DFT results

DFT (r2SCAN) gives PrRh4B4 (P4_2/nmc) a formation energy per atom of -0.58 eV atom⁻¹.
DFT (r2SCAN) predicts that Pt2Te (P6_3/mmc) has a plasma frequency of 6.2 eV, a v_F,rms of 0.77 ×10⁶ m/s, a spin-summed density of states at the Fermi energy of 0.49 per eV per atom, a λ_e-ph of 0.48, a λ_tr of 0.51 and a phonon energy at which the cumulative transport electron-phonon coupling reaches half its total of 11 meV.
DFT (r2SCAN) gives a defect pair of an As-for-Si substitution and a Si-site vacancy in zincblende Si0.5Ge0.5 (an ordered alloy) (remark: As_Si–v_Si(-2) can rearrange into a lower defect; As_Si–v_Si(-3) can rearrange into a lower defect) an E(2-/3-) - E_VBM of 0.84 eV.
r2SCAN with HSE06 band edges predicts that silicon(001) contacted by ZrW2 (remark: this method failed its lab check) has an n-type SBH of 0.28 eV and a p-type SBH of 0.84 eV.
r2SCAN+rVV10 gives the (100) surface of defect chalcopyrite CdGa2Te4 (I-4) a specific surface energy of 0.52 J/m2.
HSE06+D3 gives C7H8S (P2_1) (at 6 GPa) a maximum distance from H to its first-shell neighbors of 1.348 angstrom and a ΔV/V_0 of -24.42 %.
r2SCAN+U gives Ag3Ni3PtO8 (C2/m) a μ_0M of 0.19 T and a spin polarisation P(E_F) of 97 %.
hybrid DFT (HSE06) predicts that MnPSe4 (C2/m) has a computed band gap of 0.00 eV.
DFT (r2SCAN) predicts that a Ta-for-Ti substitution in TiAl7 (P2/m) (1 in 4) has a density of electronic states g(E) within roughly 0.4 eV on either side of the Fermi level of 0.438 states/eV per atom.
DFT (r2SCAN) predicts that PdInCl6 (P-1) has a formation energy per atom of -0.85 eV atom⁻¹.
DFT (r2SCAN) gives a neutral Ni-site vacancy in Ni15CuAl4 (P4/mmm) (site 4i at 0 0.5 0.1, Ni-rich) an energy of formation of 1.59 eV.
DFT (PBEsol) gives AgInRuH6 (P312) a lowest Γ-point phonon frequency excluding acoustic modes (imaginary reported as negative) of 62.37 cm-1.
DFT (r2SCAN) predicts that Pd9CuBi2 (P4/mmm) has an ε″ (interband, 0.5 eV) of 55, an ε″ (interband, 0.75 eV) of 59, an ε″ (interband, 1 eV) of 71, an ε″ (interband, 1.25 eV) of 54, an ε″ (interband, 1.5 eV) of 43 and an ε″ (interband, 2 eV) of 29.
vdW-DF3-opt2 predicts that Ba3GeS5 (Pnma) has a lattice parameter along the a axis of 11.930 angstrom, a unit-cell edge length b of 9.551 angstrom and a cell parameter along the c axis of 8.565 angstrom. As measured, it has a = 12.053, b = 9.55, c = 8.598 Å (296 K, diffraction, on the paper's own axes).
r2SCAN+rVV10 predicts that strontium hydride (001) [Pnma] covered by IrGe4(10-10) [P3_121] has a shortest interatomic distance across the interface of 1.64 angstrom and an interface dipole Δ of 2.39 eV.
DFT (r2SCAN) gives Al8C3N4 (R-3m) a superconducting critical temperature T_c at μ* = 0.10 of 0.00 K and a superconducting critical temperature T_c at μ* = 0.16 of 0.00 K.
r2SCAN+rVV10 with HSE06 band edges predicts that antisite Na on the Sn sublattice in K3Na2SnP3 (Cmce) (remark: further charges may be stable) has a number of unpaired electrons (q = +2) of 1, a number of unpaired electrons (q = +1) of 0.00, a number of unpaired electrons (q = -1) of 2, a number of unpaired electrons (q = -2) of 1 and a number of unpaired electrons (q = -3) of 0.00.
DFT (r2SCAN) predicts that Y3Ni3Ga8 (C2/m) has an ε″ (interband, 0.5 eV) of 58, an ε″ (interband, 0.75 eV) of 44, an ε″ (interband, 1 eV) of 39, an ε″ (interband, 1.25 eV) of 38, an ε″ (interband, 1.5 eV) of 32 and an ε″ (interband, 2 eV) of 22.
DFT (r2SCAN) predicts that the (132) surface plane of Y3Ni3InSb2 (Imm2) (no spin) has a specific surface energy of 1.20 J/m2.
HSE06 + SOC predicts that the interface of gallium nitride with AlGaN (6.25% Al), pseudomorphic on GaN(10−10) has a conduction band discontinuity ΔE_c (positive if higher in Al0.0625Ga0.9375N) of 0.0632 eV, a computed band gap E_g of GaN of 3.22 eV and a computed band gap E_g of Al0.0625Ga0.9375N of 3.32 eV.
DFT (r2SCAN) gives ordered SrPd2Sn0.5Si1.5 (P-4m2) an ε″ (interband, 3 eV) of 3.8 and an ε″ (interband, 5 eV) of 6.9.
r2SCAN+U predicts that CsCu3O2 (P-3m1) (temperature: 300) has a lattice thermal conductivity along the most conductive direction at 300 K (BTE, r2SCAN+U) of 1.60 W m-1 K-1, an orientation-averaged κ_ph at 300 K with all elements monoisotopic (Boltzmann transport, r2SCAN with a Hubbard U correction) of 1.24 W m-1 K-1, a relative weight of four-phonon processes in the scattering of heat-conducting phonons at 300 K (r2SCAN+U Boltzmann transport) of 20.5 %, a Λ_50 (r2SCAN+U phonon BTE, 300 K) of 3.1 nm, a r2SCAN+U phonon thermal conductivity in the a direction at 300 K from Boltzmann transport theory of 1.60 W m-1 K-1 and a lattice thermal conductivity along the b axis at 300 K (BTE, r2SCAN+U) of 1.60 W m-1 K-1.
r2SCAN with HSE06 band edges gives a Mg-for-Na substitution in Na3AgO2 (Ibam) (site 4a at 0 0 0.25, in the growth that favours it most) a defect formation energy at the valence band maximum (q = +1) of 0.52 eV and a defect formation energy at the valence band maximum (q = 0) of 2.59 eV.
DFT (r2SCAN) gives Nb5Si (Cmmm) an optical dielectric constant (real part, 633 nm) of -6.7 and an imaginary part of the dielectric constant at a wavelength of 633 nm of 27.
PBEsol+DMFT at 600 K with U = 4.1 eV and a fixed double counting predicts that Ni2Pd3 (I4/mmm) (u: 4.1, double counting: fixed, bands: pbesol, kelvin: 600) has a smaller of the magnetic-ion shares of the valence and conduction band edge states in DMFT, taken as 0 when no gap exists or a wide band sets it of 0.00 %.
DFT (r2SCAN) predicts that BaInSn3 (Cmcm) has an electric field gradient V_zz at Ba of -4.04 ×10²¹ V/m², a barium electric field gradient (EFG) asymmetry parameter of 0.20, a Ba quadrupolar coupling constant C_Q (absolute value) of 23.0 MHz, a highest nuclear quadrupole resonance frequency of barium of 11.6 MHz, an electric field gradient V_zz at In of -3.52 ×10²¹ V/m² and an indium electric field gradient (EFG) asymmetry parameter of 0.10.
DFT (r2SCAN) gives a S-for-Sb substitution (7-fold site) in Ba5Sb4 (P2_1/c) (1 in 16) a net spin magnetisation per cell of 1 μB.
DFT (r2SCAN) predicts that Zr2Ni2AlSb (I-42d) (at 600 K) has a phonon frequency below which 50% of the heat is carried for a grain size of 100 nm of 88 cm-1 and a phonon frequency below which 90% of the heat is carried for a grain size of 100 nm of 168 cm-1.
DFT (r2SCAN) gives Y2NiGa (P2_1/m) an absorption cross section per unit volume of a small sphere in water from 400 to 700 nm of 23 μm²/μm³ and an absorption cross section per unit volume of a small sphere in water from 700 to 1350 nm of 6.1 μm²/μm³.
hybrid DFT (HSE06) predicts that the (11-20) surface plane of AlNbCN (P3m1) (9.7 Å film) has a density of electronic states g(E) within roughly 0.2 eV on either side of the Fermi level of 0.150 states/eV per atom.
DFT (r2SCAN) predicts that SrMg9Al3 (C2/m) has an electron population outside the atomic regions per formula unit of 0.65.
r2SCAN with HSE06 band edges gives a Cr-for-Cd substitution in BeCdSi2P4 (I-4) a number of unpaired electrons (q = +2) of 2, a number of unpaired electrons (q = +1) of 3, a number of unpaired electrons (q = 0) of 4 and a number of unpaired electrons (q = -1) of 5.